Values from experiment

Experiment gives DyTeAs (Pnma, 12 atoms per cell, 153 K, diffraction) a unit cell volume of 296.5 Å³.

Experiment gives CaF2 (Fm-3m, 12 atoms per cell) a unit cell volume of 163 Å³.

Experiments find that CaB2Si2O8 (danburite (orthorhombic Pnam), Pnma, Z = 4, 300 K, Pnam setting, X-ray diffraction) has a unit cell volume of 543.8 Å³.

Experiments find that KMgSb (P4/nmm, Z = 2, diffraction) has a unit cell volume of 189.9 Å³.

Experiments find that Bi2Pt (pyrite type, Pa-3, Z = 4) has a unit cell volume of 298.1 Å³.

Experiments find that HoCo3B2 (P6/mmm, Z = 1, diffraction) has a unit cell volume of 65.92 Å³.

Experiments find that SrCl2(H2O)6 (P321, 21 atoms per cell) has a unit cell volume of 226.5 Å³.

Experiments find that Ba3SmInS6 (K4CdCl6 type, R-3c, hexagonal axes, 66 atoms per cell) has a unit cell volume of 1746 Å³.

Experiment gives Sr2NiMoO6 (I4/m, Z = 2) a unit cell volume of 242.2 Å³.

Experiments find that MgCr2O4 (Fd-3m, 56 atoms per cell, powder X-ray diffraction of crushed crystal) has a unit cell volume of 579.2 Å³.

Experiments find that VI3 (BiI3 type, R-3, hexagonal axes, Z = 6, 298 K) has a unit cell volume of 826.9 Å³.

Experiments find that EuCd2As2 (trigonal CaAl2Si2-type, P-3m1, Z = 1, single crystal, 300 K, single-crystal X-ray diffraction) has a unit cell volume of 125.3 Å³.